First-principles data

Task: estimate the LAK result for ZnSO4·7H2O (P212121).
Answer: average volume per atom 8.8 A^3/atom

Task: estimate the r2SCAN+rVV10 result for Cs2AmS3 (C2/m).
Answer: average volume per atom 32.4 A^3/atom

Q: What does DFT-PBEsol give for CdHg4SeTe4 (Imm2) (-3% (001) biaxial strain)?
A: The average volume per atom is 32.5 A^3/atom.

Task: estimate the HSE06+D3(BJ) result for TaSe5 (Cmcm) (at 3 GPa).
Answer: average volume per atom 21.5 A^3/atom

Task: estimate the DFT-r2SCAN result for ZrTaOs (Imma).
Answer: average volume per atom 18.4 A^3/atom

Task: estimate the OFR2 result for Nb2FeB2 (P4/mbm).
Answer: average volume per atom 11.2 A^3/atom

Task: estimate the r2SCAN+rVV10 result for CaThI6 (P-31c).
Answer: average volume per atom 43.3 A^3/atom

Q: What does r2SCAN+rVV10 give for alpha-Hf(HPO4)2·H2O?
A: The average volume per atom is 10.6 A^3/atom.
In the lab, it shows a volume of 11.15 Å³/atom (diffraction).

Q: What does DFT-HSE06 give for Ga4AlBAs6 (P3m1)?
A: The average volume per atom is 21.3 A^3/atom.

Q: What does DFT-PBEsol give for La3InC (Pm-3m)?
A: The average volume per atom is 27.6 A^3/atom.

Q: What does SG4 give for B2 PdCu?
A: The average volume per atom is 13.0 A^3/atom.
Experiment gives it a volume of 13.34 Å³/atom (diffraction).

Task: estimate the DFT-r2SCAN result for La2MgIr5B2 (P4/mbm).
Answer: average volume per atom 15.8 A^3/atom